Computed values

Crystal  Space group  System  Method  Remark  Result  lab value
CaGe  Cmcm  (001) plane strained biaxially by +1.5%  PBEsol  -  lowest zone-centre optic mode frequency (negative when imaginary) 84.91 cm⁻¹  -
BrGaPo  P21/c  Po_i center  r2SCAN+rVV10 with HSE06 band edges  further charges may be stable  zero-phonon transition energy for electron capture by the q = +2 defect 1.31 eV; relaxation energy E_rel (electron capture, initial charge +2) 0.46 eV; average vibrational quantum for electron capture by a centre of charge +2 10 meV; lower limit of the Huang-Rhys parameter for electron capture at q = +2 44.7; classical energy barrier to non-radiative electron capture by the defect in charge state +2 0.40 eV; luminescence band maximum for radiative capture of an electron by the defect with charge +2 0.85 eV  -
Cs2TlMoCl6  Fm-3m  -  r2SCAN+U+rVV10  -  energy above the convex hull 9 meV per atom; ρ 4.02 g/cm3; formation energy E_f calculated with spin–orbit coupling (SOC) -1.708 eV per atom  -
AuTlS2  P4/mbm  Sn substituting for Tl, 1 in 8  HSE06  -  calculated energy gap between occupied and unoccupied states 0.000 eV  -
LaN4Na2Tc  Pmn21  -  HSE06  -  calculated band-gap energy 3.04 eV  -
BiCsF6  R-3  -  r2SCAN  -  electron DOS effective mass 1.3 m₀; conduction band effective density of states Nc at 300 K 3.8e+19 cm⁻³; hole effective mass 20 m₀; effective hole mass for density of states calculations 30 m₀; hole effective density of states (Nv) at 300 K 4.1e+21 cm⁻³; E(VB) − E(VB−1) 0.00 eV  -
ordered CuAlTe1.5S0.5  C2  F_Te center, 2a site, fractional coordinates 0, 0.73, 0, growth limit where the defect forms most readily  r2SCAN+rVV10 with HSE06 band edges  -  formation energy at the VBM for charge state +1 1.50 eV; formation energy at the VBM for charge state 0 2.89 eV; formation energy at the VBM for charge state -1 3.92 eV  -
Cu2F4Tl  C2/c  -  r2SCAN+U  -  E_form -1.69 eV per atom  -
KO3PtSr  C2/m  -  r2SCAN  -  magnitude of the Sr quadrupole coupling constant 21.5 MHz; frequency of the uppermost Sr NQR line 3.30 MHz  -
TaCl4  C2/m  -  r2SCAN+rVV10  -  energy above the convex hull 8 meV per atom; cohesive energy (E_coh) 4.35 eV per atom; ρ 4.43 g/cm3; formation energy E_f calculated with spin–orbit coupling (SOC) -1.626 eV per atom  density = 4.35 g/cm³ (monoclinic), formation enthalpy = -705 kJ/mol (monoclinic, 298 K)
Bi6Ca8Sr  R-3  -  r2SCAN+rVV10 shifted to the HSE06 gap  -  refractive index at 589 nm (E ⊥ c) 4.33; refractive index for 589 nm light polarised parallel to the c-axis 4.70  -
Cu3GaLa2  Imm2  -  r2SCAN  -  ωp 3.25 eV; √⟨v_F²⟩ 3.39 ×10⁵ m/s; figure of merit ρ0λ 16.9 ×10⁻¹⁶ Ω m²; lowest plasma frequency ωp 2.95 eV; maximum plasma energy ħω_p 3.78 eV; best-axis ρλ 12.9 ×10⁻¹⁶ Ω m²  -
KNO3  R3m  -  r2SCAN  -  energy above the convex hull 0.0 meV per atom; cohesive energy (E_coh) 3.89 eV per atom; ρ 2.22 g/cm3  KNO3 (Pnma): cohesive energy = 1804.1 kJ/mol, or 3.7396 eV per atom (enthalpy of atomisation at 298.15 K), density = 2.109 g/cm³ (specific gravity)
LiNbO3-type NiO3Ti  -  -  r2SCAN+U  -  highest magnetic moment on any atom 1.67 μB; volume magnetization μ0M 0.00 T; ferromagnetic stabilization energy relative to the lowest competing magnetic order -7.1 meV per magnetic atom  NiO3Ti (R-3): ordered moment = 2.25 μB (for Ni), saturation moment per atom = 0.446 μB (in a saturating field, 1.5 K, pulsed-field magnetisation)
Sr5O(PO4)3  P63/m  -  r2SCAN  -  ΔE to next VB (same spin) 0.00 eV  -
AsTeU  I4/mmm  -  PBEsol+SOC  doubtful  total magnetic moment per atom 0.48 μB per atom  saturation moment per atom = 0.43 μB (magnetization)